Simulation summary

MnTaO3F3 (R3, rhombohedral)
functional: r2SCAN+U
site magnetic moment (max.): 2.42 Bohr magnetons
μ0M: 0.00 T
energy change from FM to the most stable non-FM ordering: -5 meV per magnetic atom

FeRuP8 (C2, monoclinic)
functional: DFT-r2SCAN
electron density-of-states effective mass: 1.196 m0
effective electron mass mn* in the direction of lowest mass: 0.49 m0
m*e along the heaviest axis: 6.64 m0
vertical energy gap from the conduction band edge to the next band up: 0.35 eV
density of states effective mass of holes mdh: 1.339 m0
smallest principal effective mass of holes: 0.186 m0

Ho2Mo2C3 (C2/m, monoclinic)
functional: DFT-r2SCAN
average volume per atom: 14.7 Å³ per atom
lab value: volume 14.50 Å³/atom (diffraction)

ScNi3B2 (P6/mmm, hexagonal)
functional: DFT-r2SCAN
magnetization M: 0.00 Bohr magnetons per atom

TlScSe2 (I4/mcm)
functional: vdW-DF2
formation enthalpy: -1.29 eV per atom

Mn3Ir3BeGe2 (P-62m, hexagonal)
functional: DFT-r2SCAN
average volume per atom: 13.7 Å³ per atom

NaW2O6F (Imma, orthorhombic)
functional: DFT-r2SCAN
density: 6.22 g/cm³
atomization energy per atom: 5.79 eV per atom

BaPt2Ge2 (I4/mmm, tetragonal)
functional: DFT-r2SCAN
magnetization M: 0.00 Bohr magnetons per atom

NbTiCN (P3m1, trigonal), with the lattice vectors of NbMoCN
functional: DFT-PBEsol
mean distance to the closest neighbouring atom: 2.174 Å
mean bond length between the Ti site and its 6 nearest neighbours: 2.157 Å

RbAlW2O8 (P2, monoclinic)
functional: DFT-r2SCAN
density: 5.23 g/cm³
atomization energy per atom: 5.98 eV per atom

SrMgHF3 (Cmc2_1, orthorhombic)
functional: DFT-r2SCAN
calculated smallest direct gap: 6.38 eV

Rb2Ac3AsS4 (P6_3/mmc, hexagonal)
functional: r2SCAN+rVV10
magnetization M: 0.00 Bohr magnetons per atom

antifluorite Rb2O (Fm-3m, cubic)
functional: an optimally tuned hybrid with spin-orbit coupling
calculated band gap Eg: 3.57 eV

Ca3BiCl3 (Pm-3m)
functional: DFT-PBE
magnetization M: 0.00 Bohr magnetons per atom

HfRe2O9 (P-4m2, tetragonal)
functional: DFT-r2SCAN
density: 5.52 g/cm³
E_hull (compound itself excluded from the hull): 23 meV/atom
atomization energy per atom: 6.08 eV per atom

TiMoN (I4_1md, tetragonal)
functional: DFT-PBE
formation enthalpy: -0.86 eV per atom

HgSn2S5 (P2_1/m, monoclinic)
functional: r2SCAN+rVV10
density: 5.47 g/cm³
E_hull (compound itself excluded from the hull): 115 meV/atom
atomization energy per atom: 3.22 eV per atom

MgZnO2 (P4/mmm, tetragonal), biaxially strained by -1.2% in the (001) plane
functional: DFT-PBEsol
remark: doubtful
directional harmonic mean hole mass ⟨1/mh*⟩⁻¹: 0.728 m0

BaHg2InTe4 (P222)
functional: DFT-r2SCAN
average volume per atom: 35.4 Å³ per atom

HfTaSi (Pnma, orthorhombic), V(Hf)^0, 24-atom host supercell, chemical potentials taken from the elemental phases
functional: DFT-PBE
remark: doubtful: it includes the strain energy of another functional's geometry
ΔEf: 4.81 eV

Sc4Se4S (I4/m, tetragonal)
functional: DFT-PBEsol
calculated band gap Eg: 0.00 eV

W2SBr2 (Cmcm, orthorhombic)
functional: r2SCAN+rVV10
density: 8.02 g/cm³
E_hull (compound itself excluded from the hull): 57 meV/atom
atomization energy per atom: 5.11 eV per atom

spinel CdRh2O4
functional: DFT-r2SCAN
pressure coefficient of the mean refractive index: -5.21 10⁻³ per GPa
stress-optical constant C_max: 29.01 per TPa
maximum acousto-optic figure of merit M2 for longitudinal waves: 26.02 10⁻¹⁵ s³/kg
highest value of the Brillouin figure n⁷p²/(ρv): 119.7 10⁻⁹ m² s/kg

EuMgH4 (Cmc21)
functional: DFT-r2SCAN
site magnetic moment (max.): 6.63 Bohr magnetons
μ0M: 1.16 T
energy change from FM to the most stable non-FM ordering: 5 meV per magnetic atom